Calculations on triclinic Ag2 Co1 F6 Pd1 (P-1) with r2SCAN+U yield an electrons per atom (filled shells, F 2p) of 5.7 and a band centre from the valence band top (filled shells, F 2p) of -4.45 eV. Calculations on monoclinic Li1 Nb3 O8 (P21/c) with revPBE+D3 yield a lattice constant a of 7.486 Å, a lattice constant b of 5.018 Å, a lattice constant c of 15.296 Å and a cell angle β of 107.21 degrees. Experiment gives it a = 7.459, b = 5.034, c = 15.27 Å (crystal structure determination, on the paper's own axes). Calculations on Cl at the Se position in trigonal Ag1 Ga1 P2 Se6 (P-31c) with HSE06 yield a transition level above valence band (+1/-1) of 0.97 eV and a transition level below conduction band (+1/-1) of 0.39 eV. Calculations on a (1 1 0)-oriented orthorhombic H6 Mg2 Na2 Ni1 surface (Pnma) (outermost layer NaH, subsurface NaMg2H2) with r²SCAN yield a surface energy of 0.61 J/m2. With r²SCAN, we obtain for LaPO4 (P6222) an electron mass (along c) of 27 m_e. With r²SCAN, we obtain for Nb3Mn8Ga (R3m) a magnetic moment of 0.00 μB/atom. Calculations on monoclinic Ni3 O11 P3 (P21/c) with HSE06 yield a sizes of the largest moments within atomic spheres (Ni) of 1.73 μB and a sizes of the largest moments within atomic spheres (O) of 0.13 μB. With PBEsol, we obtain for rhombohedral In1 N1 Sc1 (R-3m) an elastic constant C33 of 49.25 GPa, an elastic constant C44 of 9.24 GPa, a Drude plasma energy (mean over directions) of 5.095 eV, a Drude plasma energy (in the basal plane) of 5.515 eV, a Drude plasma energy (along c) of 4.128 eV and a resistivity times mean free path, ρλ (mean over directions) of 16.51 10⁻¹⁶ Ω m². With r2SCAN+rVV10, we obtain for tetragonal Ba1 Ir2 Si2 Sr1 (P4mm) a mean Bader basin volume (Ba) of 35.0 Å³, a mean Bader basin volume (Sr) of 28.5 Å³, a mean Bader basin volume (Ir) of 22.6 Å³ and a mean Bader basin volume (Si) of 23.3 Å³. Calculations on a cubic CdSe(110)/cubic Gd3Ga5O12(110) junction with r2SCAN+rVV10 with HSE06 band edges (remark: 4f levels left out) yield a valence offset (film less substrate) of 2.13 eV and a conduction offset (film less substrate) of -1.68 eV. With r2SCAN+rVV10, we obtain for triclinic C14H20BClFeOSn (P-1) an energy above hull of 173 meV/atom, a cohesive energy of 4.60 eV/atom, a density of 1.88 g/cm³ and a formation energy with spin-orbit coupling of -0.156 eV/atom. Calculations on p-type transport in trigonal Ba1 Ca2 S3 (P-3m1) with r2SCAN + SOC yield a Seebeck coefficient at 900 K (doping 1e+18 per cm³) of 708 μV/K, a Seebeck coefficient at 900 K (doping 1e+19 per cm³) of 510 μV/K, a Seebeck coefficient at 900 K (doping 1e+20 per cm³) of 318 μV/K and a Seebeck coefficient at 900 K (doping 1e+21 per cm³) of 152 μV/K. Calculations on YCuAuIn (F-43m) with r²SCAN yield a permittivity at 633 nm (ε1) of -14 and a permittivity at 633 nm (ε2) of 26. With r²SCAN, we obtain for orthorhombic Pt3 Rh2 Sn1 (Fddd) a resistivity times mean free path along worst axis of 12.9 ×10⁻¹⁶ Ω m² and a spin polarisation of current of 47 %. Calculations on tetragonal C1 In2 Nb2 Ti4 (I4/mmm) with r²SCAN yield an elastic constant (C11) of 243 GPa, an elastic constant (C12) of 70.5 GPa, an elastic constant (C13) of 119 GPa, an elastic constant (C33) of 222 GPa, an elastic constant (C44) of 82.0 GPa and an elastic constant (C66) of 78.7 GPa. With r2SCAN+rVV10, we obtain for orthorhombic Ag1 K2 Sb1 (Cmcm) (temp. 300 K) a frequency below which heat is carried (50%) of 28 cm-1 and a frequency below which heat is carried (90%) of 94 cm-1.